Calculated properties

monoclinic BiTeSe3 (No. 11), at 0.5 GPa / r2SCAN / calculated energy band gap: 0.00 eV
orthorhombic Ca2BiO2(AsO4) (No. 36) / HSE06 / calculated energy band gap: 4.55 eV
YPO4(100)/Rh(001) interface / r²SCAN+rVV10 / interfacial distance: 2.00 Å
rhombohedral ZnSnSbAs (No. 160), at 600 K / r²SCAN+rVV10 / median velocity of phonons carrying heat along the worst-conducting direction: 1.2 km/s / median relaxation time τ of the heat carriers in the most thermally resistive direction: 34 ps
orthorhombic Ag2GaBSe4 (No. 39) / SevenNet-0 (machine-learned potential) / K0: 54 GPa
AlN (F-43m) / r2SCAN / atomic volume: 10.4 Å³ per atom [lab value: AlN (P63mc): volume = 10.43 Å³/atom (diffraction)]
cubic molybdenum (0 0 1) surface (No. 223), 8.1 Å film / r²SCAN+SOC / work function Φ: 4.21 eV [lab value: Mo (bcc, Im-3m): work function = 4.53 eV (single crystal, (001) face)]
rhombohedral CaPtAl2 (No. 160) / r2SCAN / unit cell dimension a: 4.329 Å / unit-cell parameter c: 15.86 Å / crystal density: 5.597 g cm⁻³ / average distance from each atom to its closest neighbor: 2.647 Å / minimum nearest-neighbour distance: 2.517 Å
monoclinic strontium metavanadate (No. 12), chlorine-on-oxygen substitution (Cl_O), site 4i at 0.32 0 0.85 / DD-RSH-CAM (remark: further charges may be stable; The perfect crystal gains by a distortion that a defect or a carrier set off in another calculation, so it is probably unstable at 0 K, and these numbers are for the undistorted form) / (+1/0) defect level above the top of the valence band: 2.04 eV / (+1/0) defect level below the bottom of the conduction band: 3.26 eV
orthorhombic Y6Rh5Pt (No. 65) / r2SCAN / average net Bader charge per Y atom: 1.64 e / average net Bader charge per Rh atom: -1.59 e / average net Bader charge per Pt atom: -1.85 e
LiCaSb (Pnma) / r2SCAN / magnetic moment per atom: 0.00 Bohr magnetons per atom
niobium iron antimonide half-Heusler, neutral iron vacancy (VFe), Fe-rich / r2SCAN / defect formation energy (no ionic relaxation): 2.52 eV
hexagonal Li3La3InSi2 (No. 189) / r2SCAN / principal component of the electric field gradient at the lithium site: 0.03 ×10²¹ V/m² / principal component of the electric field gradient at the lanthanum site: 13.3 ×10²¹ V/m² / La quadrupolar asymmetry parameter ηQ: 0.49 / magnitude of CQ(La): 66.5 MHz / highest La NQR frequency: 13.9 MHz / principal component of the electric field gradient at the indium site: 14.6 ×10²¹ V/m²
rhombohedral NiAuAg2 (No. 160) / PBEsol / density of states N(E) averaged over approximately EF ± 0.4 eV: 0.758 states/eV per atom / spin polarization near the Fermi level: -27.01 % / maximum site-projected spin moment: 0.287 μ_B
monoclinic Bi4Sc4Se8TeS3 (No. 6) / PET-MAD-S 1.6+D3(BJ) (machine-learned potential) / atomic volume: 26.1 Å³ per atom
MgGaAl4 (Cmmm) / r2SCAN / elastic shear modulus: 33.1 GPa / modulus of elasticity: 86.4 GPa / Poisson's ratio: 0.31 / crystal density: 3.31 g cm⁻³ / bulk modulus B: 73.3 GPa / universal anisotropy index A^U: 0.28
melt-quenched amorphous La40O60, cadmium-on-lanthanum substitution (CdLa) / HSE06 (remark: this method missed its lab check; a learned potential made the glass) / σ of the vertical level E − EV over sites, q = 0 → -1: 0.37 eV
RbNbH2Cl8 (P-1) / r²SCAN+rVV10 / E_f: -1.40 eV atom⁻¹
orthorhombic SrGa (No. 62) / r2SCAN / calculated energy band gap: 0.00 eV
TlAg2TeBr8 (P2/m) / r²SCAN+rVV10 / E_f: -0.44 eV atom⁻¹
cubic Fe3Al(111)/rhombohedral Ge4As2Te7(0001) interface / r²SCAN+rVV10 / minimum interfacial distance: 2.52 Å / interface dipole potential: -0.599 eV
tetragonal Tl6SCl4 (No. 128) / r²SCAN+rVV10 / average net Bader charge per Tl atom: 0.64 e / average net Bader charge per S atom: -0.96 e / average net Bader charge per Cl atom: -0.73 e
monoclinic Ca2FeRhO6 (No. 14) / HSE06 / calculated minimum direct band gap: 1.18 eV
rhombohedral MgGa12Al6 (No. 148) / r2SCAN / unscreened plasma frequency: 8.43 eV / √⟨v_F²⟩: 11.3 ×10⁵ m/s / product of resistivity and mean free path: 8.31 ×10⁻¹⁶ Ω m² / minimum plasma frequency: 8.36 eV / plasma frequency along the direction where it is highest: 8.57 eV / resistivity × MFP along the best axis: 8.19 ×10⁻¹⁶ Ω m²